Calculated properties

Ta3MnSe8 in No. 44 by r²SCAN+rVV10 => magnetic moment per atom 0.11 μ_B/atom
Ba4OF6 in No. 186 by r2SCAN => bulk modulus K 45 GPa
wurtz-stannite Cu2MgSiS4, under biaxial strain of -0.75% in the (100) plane by CAM-B3LYP => calculated direct band gap 6.096 eV [experiment: unstrained Cu2MgSiS4 (orthorhombic, Pmn21): band gap = 3.2 eV]
Pd8Mo2V in No. 12 by r2SCAN => mean atoms-in-molecules (AIM) basin volume for V 10.2 Å³, mean atoms-in-molecules (AIM) basin volume for Mo 13.7 Å³, mean atoms-in-molecules (AIM) basin volume for Pd 15.7 Å³
kappa-Ga2O3 by r2SCAN => cell volume per atom 10.2 Å^3/atom [experiment: Ga2O3 (C2/m): volume = 10.44 Å³/atom (273 K, diffraction)]
GaIn2Rh3 in No. 65 by r2SCAN => reflectivity for light of wavelength 450 nm 47 %, reflectivity for light of wavelength 550 nm 47 %, reflectivity for light of wavelength 633 nm 50 %, reflectivity for light of wavelength 650 nm 50 %
In3Hg2CeBr6 in No. 12 by r²SCAN+U => E_form -1.08 eV atom⁻¹
BiSn4In in No. 12 by r2SCAN => mean Bader charge on indium atoms 0.15 e, mean Bader charge on tin atoms -0.02 e, mean Bader charge on bismuth atoms -0.09 e